At the r2SCAN+rVV10 level, Sb2(SO4)3 (C2) shows a density of 3.61 g/cm³ and a cohesive energy of 4.24 eV/atom.

According to r2SCAN+rVV10, Li₃KO₂ (P-3m1) has a density of 2.48 g/cm³, an energy above competing phases of 90 meV/atom and a cohesive energy of 3.63 eV/atom.

According to r2SCAN, ScV2B6 (R-3m) has a formation energy of -0.82 eV/atom.

According to r2SCAN, double perovskite YBa₂SbO₆ has an electronic permittivity of 3.95.

Experimentally, Al3Zr3C5 (P63/mmc) has a density of 5.02 g/cm³ (ceramic). At the r2SCAN level, Al₃Zr₃C₅ (P-6m2) shows a density of 5.13 g/cm³, an energy above competing phases of 25 meV/atom, a cohesive energy of 6.66 eV/atom and a states at Fermi level of 0.14 per eV per atom.

At the r2SCAN+rVV10 level, BiCdO2I (C2/m) shows a density of 7.63 g/cm³ and a cohesive energy of 3.37 eV/atom.

At the PBEsol level, NaSrAu2 (Fm-3m) (wavelength: 633, thickness: 10) shows a redness a* of -8, a yellowness b* of -15, a chroma C* of 17, a share of sunlight that a flat surface absorbs of 45 %, a transmittance of daylight through a film 10 nm thick of 31 % and a width of the hyperbolic range of photon energy of 0.00 eV.

Experiment gives ZnSe (F-43m) a volume of 22.76 Å³/atom (diffraction). At the PET-OMat-S (machine-learned potential) level, zinc-blende ZnSe (F-43m) shows a volume of 23.6 Å³/atom.

According to r2SCAN+rVV10, Pb₂TlS₂Br (C2/m) has a static dielectric constant of 36.5.

According to PBEsol, CuAu-ordered AlGaAs₂ (P-4m2) (remark: doubtful) has a mean electronic relative permittivity of 11.64 and a long-wavelength refractive index (mean over directions) of 3.412.

Experiment gives unstrained Au2Ba (P6/mmm) a volume of 27.44 Å³/atom (diffraction). At the PW91 level, Au₂Ba (P6/mmm) (+1% (10-10) biaxial strain) shows a volume of 28.8 Å³/atom.

At the r2SCAN+rVV10 level, Zn₅K₃Cs₂As₅ (Cm) shows a density of 4.36 g/cm³, an energy above competing phases of 12 meV/atom and a cohesive energy of 2.44 eV/atom.